FeTiF8 (P-1, No. 2)
functional: r²SCAN+U+rVV10
maximum local magnetic moment: 3.20 Bohr magnetons
magnetic polarization J: 0.00 T
min(E_non-FM) − E_FM: -1 meV per magnetic atom

EuTiN2 (R-3m, No. 166)
functional: r2SCAN
maximum local magnetic moment: 6.42 Bohr magnetons
magnetic polarization J: 0.00 T
Fermi-level spin polarization magnitude: 0.0 %
min(E_non-FM) − E_FM: -18 meV per magnetic atom

KCrSnSe4 (Pm)
functional: r²SCAN+rVV10
maximum local magnetic moment: 2.91 Bohr magnetons
magnetic polarization J: 0.00 T
min(E_non-FM) − E_FM: -21 meV per magnetic atom

Mn2V3O8 (C2/m, No. 12)
functional: r2SCAN
maximum local magnetic moment: 4.03 Bohr magnetons
magnetic polarization J: 0.00 T
min(E_non-FM) − E_FM: -4 meV per magnetic atom

tetragonal potassium chromium trifluoride
functional: r²SCAN+U
maximum local magnetic moment: 3.10 Bohr magnetons
magnetic polarization J: 0.00 T
min(E_non-FM) − E_FM: -2.8 meV per magnetic atom
experimental value: KCrF3 (C2/m): ordered moment = 3.34 μB (for Cr, at 10 K, by neutron diffraction, on a polycrystal)

CuPtO2 (C2/m, No. 12)
functional: r2SCAN
maximum local magnetic moment: 0.34 Bohr magnetons
magnetic polarization J: 0.00 T
Fermi-level spin polarization magnitude: 0.0 %
min(E_non-FM) − E_FM: -44.9 meV per magnetic atom

double perovskite Sr2CoIrO6 (C2/m, No. 12)
functional: r²SCAN+U
maximum local magnetic moment: 2.64 Bohr magnetons
magnetic polarization J: 0.00 T
min(E_non-FM) − E_FM: -2 meV per magnetic atom

Cr4Pt3Ge (I4/mmm)
functional: PBE
maximum local magnetic moment: 2.74 Bohr magnetons
magnetic polarization J: 0.00 T
Fermi-level spin polarization magnitude: 0.0 %
min(E_non-FM) − E_FM: -404 meV per magnetic atom

In2VO5 (Pnma, No. 62)
functional: r2SCAN
remark: the magnetic order is undecided
maximum local magnetic moment: 0.77 Bohr magnetons
magnetic polarization J: 0.12 T
Fermi-level spin polarization magnitude: 100 %
min(E_non-FM) − E_FM: 4 meV per magnetic atom

GdAuIn (P-62m)
functional: r2SCAN
maximum local magnetic moment: 7.13 Bohr magnetons
Fermi-level spin polarization magnitude: 0.0 %

NaCu3O4 (P4/mmm)
functional: r2SCAN
maximum local magnetic moment: 0.53 Bohr magnetons
magnetic polarization J: 0.00 T
min(E_non-FM) − E_FM: -95 meV per magnetic atom

Rb2LiCeF6 (Fm-3m, No. 225)
functional: r²SCAN+U
remark: the magnetic order is undecided
maximum local magnetic moment: 0.93 Bohr magnetons
magnetic polarization J: 0.07 T
min(E_non-FM) − E_FM: 0.0 meV per magnetic atom

ScFe3N (P4/mmm, No. 123)
functional: r2SCAN
remark: the magnetic order is undecided
maximum local magnetic moment: 2.90 Bohr magnetons
magnetic polarization J: 1.53 T
Fermi-level spin polarization magnitude: 66 %
min(E_non-FM) − E_FM: 3 meV per magnetic atom

PbNiF6 (R-3)
functional: r²SCAN+U
maximum local magnetic moment: 1.75 Bohr magnetons
magnetic polarization J: 0.00 T
min(E_non-FM) − E_FM: -3 meV per magnetic atom

Heusler Co2MnGa (Fm-3m, No. 225)
functional: r2SCAN
maximum local magnetic moment: 2.95 Bohr magnetons
magnetic polarization J: 1.12 T
Fermi-level spin polarization magnitude: 19 %
min(E_non-FM) − E_FM: 26 meV per magnetic atom
experimental value: ordered moment = 3 μB (L21, for Mn), saturation moment per atom = 1 μB (cubic Heusler)

Tl2NiSbO5 (P1)
functional: r2SCAN
maximum local magnetic moment: 1.63 Bohr magnetons
magnetic polarization J: 0.00 T
min(E_non-FM) − E_FM: -1 meV per magnetic atom

RbNaFeO3 (Cmcm)
functional: r²SCAN+U
maximum local magnetic moment: 3.14 Bohr magnetons
magnetic polarization J: 0.00 T
min(E_non-FM) − E_FM: -87 meV per magnetic atom

LuOs3B (Pm-3m, No. 221)
functional: r2SCAN
remark: the magnetic order is undecided
maximum local magnetic moment: 0.11 Bohr magnetons
magnetic polarization J: 0.09 T
Fermi-level spin polarization magnitude: 27 %
min(E_non-FM) − E_FM: 0.6 meV per magnetic atom

La2MgMoO6 (P-1, No. 2)
functional: r²SCAN+U
maximum local magnetic moment: 1.07 Bohr magnetons
magnetic polarization J: 0.00 T
min(E_non-FM) − E_FM: -6 meV per magnetic atom

Th2VS5 (Pbam, No. 55)
functional: r2SCAN
remark: the magnetic order is undecided
maximum local magnetic moment: 2.20 Bohr magnetons
magnetic polarization J: 0.00 T
min(E_non-FM) − E_FM: -0.5 meV per magnetic atom

K2NiVCl6 (P2_1/c, No. 14)
functional: r2SCAN
maximum local magnetic moment: 2.37 Bohr magnetons
magnetic polarization J: 0.05 T
min(E_non-FM) − E_FM: -27 meV per magnetic atom

NiCoTi2O6 (R3, No. 146)
functional: r²SCAN+U
maximum local magnetic moment: 2.57 Bohr magnetons
magnetic polarization J: 0.00 T
min(E_non-FM) − E_FM: -11 meV per magnetic atom

CrB-type YCo
functional: PBE
maximum local magnetic moment: 0.79 Bohr magnetons
magnetic polarization J: 0.00 T
Fermi-level spin polarization magnitude: 0.0 %
min(E_non-FM) − E_FM: -14 meV per magnetic atom
experimental value: YCo (amorphous): saturation moment per atom = 0.3 μB (film, 4.2 K)

BaLaCu2O5 (P4/mmm)
functional: r2SCAN
maximum local magnetic moment: 0.27 Bohr magnetons
magnetic polarization J: 0.00 T
Fermi-level spin polarization magnitude: 0.0 %
min(E_non-FM) − E_FM: -2 meV per magnetic atom

Rb2AgCeF6 (Fm-3m, No. 225)
functional: r²SCAN+U
remark: the magnetic order is undecided
maximum local magnetic moment: 0.93 Bohr magnetons
magnetic polarization J: 0.06 T
min(E_non-FM) − E_FM: 0.0 meV per magnetic atom

MgTiSCl3 (Pc)
functional: r²SCAN+U+rVV10
maximum local magnetic moment: 0.78 Bohr magnetons
magnetic polarization J: 0.00 T
min(E_non-FM) − E_FM: -12 meV per magnetic atom

lithium cobalt oxide (LiCoO2) (Pna2_1, No. 33)
functional: r²SCAN+U
maximum local magnetic moment: 2.76 Bohr magnetons
magnetic polarization J: 0.00 T
min(E_non-FM) − E_FM: -146.6 meV per magnetic atom

Cu2Co9O11 (C2/m, No. 12)
functional: r²SCAN+U
maximum local magnetic moment: 2.58 Bohr magnetons
magnetic polarization J: 0.00 T
min(E_non-FM) − E_FM: -56.2 meV per magnetic atom

URh2As2 (P4/nmm, No. 129)
functional: r2SCAN
maximum local magnetic moment: 2.56 Bohr magnetons
magnetic polarization J: 0.08 T
Fermi-level spin polarization magnitude: 15 %
min(E_non-FM) − E_FM: -61 meV per magnetic atom

CaYFe2Ni2Ge2Si2 (P-4m2, No. 115)
functional: r2SCAN
maximum local magnetic moment: 2.32 Bohr magnetons
magnetic polarization J: 0.00 T
Fermi-level spin polarization magnitude: 0.0 %
min(E_non-FM) − E_FM: -53 meV per magnetic atom

Ba2CoFeO6 (P-3m1, No. 164)
functional: r²SCAN+U
maximum local magnetic moment: 2.60 Bohr magnetons
magnetic polarization J: 0.00 T
min(E_non-FM) − E_FM: -4 meV per magnetic atom

RbVO2 (P212121)
functional: r²SCAN+U
maximum local magnetic moment: 1.48 Bohr magnetons